Within MACE-MPA-0 (machine-learned potential), Ga2Mn2YC [#123] (-3% strain applied along the [100] axis) is found to have an atomic volume of 14.2 A^3/atom.
Hg5S2Se2Te [#119] was studied in PET-OMat-S (machine-learned potential), where its C44 equals 21.04 GPa, its ν_H equals 0.350, its polycrystalline P-wave velocity equals 2.864 km/s, its S-wave velocity of the polycrystalline material equals 1.377 km/s and its Debye temperature from elastic wave velocities equals 147.8 K.
Sn2AlAuBa [#107] was studied in r2SCAN meta-GGA, where its calculated band gap with SOC equals 0.00 eV.
GeV4S8 [#119] was studied in r2SCAN meta-GGA, where its hull distance equals 4 meV per atom, its cohesive energy equals 4.59 eV/atom and its calculated density equals 3.77 g cm⁻³. In experiments on GeV4S8 (orthorhombic, Imm2), the density is 3.942 g/cm³ (25 K, X-ray density).
Within r2SCAN meta-GGA, Sc3RuZn2 [P4/mmm] is found to have a color coordinate L* of 75, an a* of 1, a CIELAB b* of 2 and a CIELAB chroma C* of 2.
zinc-blende cadmium(II) selenide was studied in PBE0, where its bulk elastic modulus equals 51 GPa. When CdSe (wurtzite, P63mc) is measured, the bulk modulus is 53 GPa.
Rb3PuO4(OH)2·H2O [#14] was studied in r2SCAN+U, where its O–H nearest-neighbor distance equals 0.97 angstrom, its Pu–O nearest-neighbor distance equals 1.87 angstrom and its Rb–O nearest-neighbor distance equals 2.84 angstrom.
Within PET-OMAD-S (machine-learned potential), the (010) surface plane of In2SrBa2As4 [#12] (film 6.5 angstroms in thickness) is found to have a surface energy per unit area of 0.59 J/m^2.
Within PBE0, the hydrogen–hydrogen complex (H_{i}–H_{i}) in bixbyite yttrium sesquioxide is found to have an E_b for H_{i}⁺ + H_{i}⁺ ⇌ (H_{i}-H_{i})²⁺ (energy released on pairing) of -0.24 eV, an E_b for H_{i}⁻ + H_{i}⁺ ⇌ (H_{i}-H_{i})⁰ (energy released on pairing) of 0.41 eV and an E_b for H_{i}⁻ + H_{i}⁻ ⇌ (H_{i}-H_{i})²⁻ (energy released on pairing) of -0.32 eV.
Rhodium incorporated on the zirconium sublattice (RhZr) in tetragonal zirconium(IV) oxide was studied in HSE06 hybrid DFT (remark: further charges may be stable), where its charge-state transition level (−/3−) referenced to the VBM equals 3.63 eV and its charge-state transition level (−/3−) under the CBM equals 2.08 eV.
Within r2SCAN and r2SCAN+rVV10, Sr4BiAsO [I4mm] (remark: signs depend on the cell's orientation) is found to have a r13 (ionic) of 1.35 pm/V, a r51 (ionic) of 0.77 pm/V and a r33 (ionic) of -0.46 pm/V.
Ba6IrPt2Au [R3] was studied in r2SCAN meta-GGA, where its net magnetization equals 0.04 Bohr magnetons per atom.
Within r2SCAN+U, Fe2RbF6 [#62] is found to have a formation enthalpy of -2.75 eV/atom.
Within r2SCAN+rVV10, Si0.65Al0.3Y0.05O0.644N0.787 glass (remark: a learned potential made the glass) is found to have a mass density (ρ) of 3.02 g cm⁻³.
The (01-1) surface of Nd(NH2SO3)3·2H2O [P-1] (ending in O (out of HO) over H, H (out of HO) and HSO) was studied in r2SCAN+rVV10, where its surface energy per unit area equals 0.39 J/m^2.
Cu2MnTe4 [Imma] was studied in r2SCAN + SOC, where its magnetic anisotropy energy density equals 1.11 MJ/m³, its E_MCA equals 1.2 meV per magnetic atom, its μ₀H_a equals 13 T, its κ (magnetic hardness) equals 5.57, its BH_max limit equals 9 kJ/m³ and its spin-only magnetisation equals 0.21 T.